First-principles data

[r²SCAN] Co2FeTi (space group P4/mmm): net magnetic moment μ = 1.4 Bohr magnetons per atom
[DFT-LDA] SrCd6As2 (space group P4/mmm), at 3 GPa: theoretical bandgap energy = 0.0 eV
[r²SCAN+rVV10 with HSE06 band edges] BaTe3 (space group P-421m), substitutional Sb impurity at the Te site, growth environment most conducive to this defect, lattice site 2c (0, 0.5, 0.12) (remark: further charges may be stable): formation energy with the Fermi level at midgap = 0.77 eV
[r²SCAN] SrSnS2F (space group P4/nmm): shear modulus G = 24.2 GPa, tensile modulus = 63.1 GPa, transverse contraction ratio = 0.30, mass density = 4.50 g/cm^3, bulk modulus under hydrostatic loading = 49.7 GPa, elastic anisotropy (universal index) = 1.6
[r²SCAN] VTaB4 (space group P6/mmm): shear modulus G = 226 GPa, tensile modulus = 533 GPa, transverse contraction ratio = 0.18, mass density = 8.97 g/cm^3, bulk modulus under hydrostatic loading = 269 GPa, elastic anisotropy (universal index) = 0.38
[r²SCAN with HSE06 band edges] alpha-PbO2 (space group Pbcn), H in an interstitial position, at the chemical potentials of the host's decomposition phases (remark: further charges may be stable; Its formation energy is below zero at every Fermi level, so either the crystal takes up this defect in bulk, or a competing phase that would limit it isn't listed): E_f(q = +1, EF = E_VBM) = -1.86 eV
[OFR2] SnGaPt6 (space group Fm-3m), under an applied pressure of 9 GPa: V/N = 15 Å^3/atom
[r²SCAN] ScAs3O9 (space group Cc): largest electro-optic tensor element rij = 2.07 pm/V, largest EO figure of merit n³r = 10.8 pm/V, max. EO figure of merit n³r/εr (εr parallel to the field) = 1.43 pm/V
[r²SCAN+U] GaCoTeO6 (space group P42nm): square root of the c-axis mean-square displacement (MSD) of Co at 298 K = 0.044 Å, √⟨u_⊥c²⟩ of Co at 298 K = 0.049 Å, square root of the c-axis mean-square displacement (MSD) of Ga at 298 K = 0.049 Å, √⟨u_⊥c²⟩ of Ga at 298 K = 0.060 Å, square root of the c-axis mean-square displacement (MSD) of Te at 298 K = 0.041 Å, √⟨u_⊥c²⟩ of Te at 298 K = 0.046 Å
[r²SCAN] half-Heusler PtMgSb: C11 = 150 GPa, C12 = 82.7 GPa, C44 = 41.4 GPa
[r²SCAN with HSE06 band edges] chalcopyrite MgGeAs2, As on the Ge site: FWHM at 300 K of the luminescence from hole capture by a centre of charge 0 = 0.23 eV
[r²SCAN] PtV3Zr2 (space group P63/mmc), neutral Pt on the Zr site, simulation box of 36 atoms: DOS within ~0.4 eV of EF = 0.951 states/eV per atom
[r²SCAN] Pt3Ca2As (space group R-3m): Pt 5d PDOS per atom integrated over occupied states = 9.1, band center ε_5d − EF of occupied Pt states = -3.47 eV, As 4s PDOS per atom integrated over occupied states = 1.7, band center ε_4s − EF of occupied As states = -11.83 eV, As 4p PDOS per atom integrated over occupied states = 3.8, band center ε_4p − EF of occupied As states = -4.66 eV
[HSE03] ZrTl2Se3(010) slab (space group P21/m), 8.0-Å-thick slab: VBM depth below vacuum = 5.7 eV
[r²SCAN+rVV10 with HSE06 band edges] ScSr3P3 (space group P21/c), Sr on the Sc site, in the growth limit that most favours this defect (remark: further charges may be stable): formation energy with the Fermi level at midgap = 1.71 eV
[GGA-PBEsol] NbCsNa2O4 (space group I-42m), biaxial ε∥ = -1%, (001) plane (remark: without LO-TO splitting): top zone-centre optical mode = 803 cm-1
[r²SCAN] PuK3Cs2O6 (space group C2/m): μ_Pu = 1.20 μ_B
[r²SCAN+U] FeBa2TeO6 (space group C2/m): V/N = 14 Å^3/atom
[r²SCAN] Ni3Sn (space group P63/mmc), -2% uniaxial strain along [0001]: V/N = 12 Å^3/atom; vs experiment: unstrained Ni3Sn (P63/mmc): volume 12.89 Å³/atom (diffraction)
[BEEF-vdW] CdI2-type SiS2 (space group P-3m1), +1% uniaxial strain along [11-20], other dimensions held: softest optical mode frequency at q = 0 (negative if unstable) = 223.3 cm-1
[r²SCAN+rVV10] SnNpKCl6 (space group P-31c): net magnetic moment μ = 0.4 Bohr magnetons per atom
[r²SCAN+rVV10] 3R-Ta2CS2: ε′(633 nm) = 6.3, imaginary part of the relative permittivity at 633 nm = 2.6
[r²SCAN] GaCuTi6 (space group P4/mmm): mass density = 5.44 g/cm^3, energy above the convex hull of competing phases = 19 meV atom⁻¹, cohesive energy Ec = 4.55 eV per atom, density of states at the Fermi level = 0.72 per eV per atom
[r²SCAN+rVV10] AuRhBaSb2 (space group P4/nmm): Ba 5p PDOS per atom integrated over occupied states = 6.0, band center ε_5p − EF of occupied Ba states = -13.37 eV, Rh 4d PDOS per atom integrated over occupied states = 8.5, band center ε_4d − EF of occupied Rh states = -2.52 eV, Au 5d PDOS per atom integrated over occupied states = 9.7, band center ε_5d − EF of occupied Au states = -4.59 eV
[r²SCAN] Ga3Ag2Y3 (space group Cmcm): L* (CIELAB colour) = 75, CIELAB a* = 1, b* value = 10, chroma C* = 10
[HSE06+D3] In2TeSe (space group P63mc): lattice parameter along the a axis = 4.176 Å, unit-cell edge length c = 17.66 Å, mass density = 5.430 g/cm^3, ⟨dNN⟩ = 2.739 Å
[r²SCAN+rVV10] C8H21NO4S (space group P-1): hole effective mass mh* at 8° from [100] = 4.2 m₀, hole effective mass at 23° from the b axis = 18 m₀
[r²SCAN+SOC] CuPdHf4 (space group P4/mmm), neutral Pd-site vacancy, 54-atom cell, chemical potentials of the pure elements (remark: doubtful: it includes the strain energy of another functional's geometry): E_form = 2.3 eV
[HSE06 with spin–orbit coupling] Ag2SrSiSe2S2 (space group C2): intrinsic σ/τ at 900 K = 0.00073 ×10¹⁸ per Ω m s
[r²SCAN+rVV10] OsCl2F2 (space group Cmmm): V/N = 17 Å^3/atom
[r²SCAN] Al2O3 (space group Pnma): V/N = 11 Å^3/atom; vs experiment: Al2O3 (R-3c): volume 8.47 Å³/atom (300 K, diffraction)
[r²SCAN] IrNiMo (space group P21/m): shear modulus G = 120 GPa, tensile modulus = 318 GPa, transverse contraction ratio = 0.32, mass density = 14.3 g/cm^3, bulk modulus under hydrostatic loading = 296 GPa, elastic anisotropy (universal index) = 0.28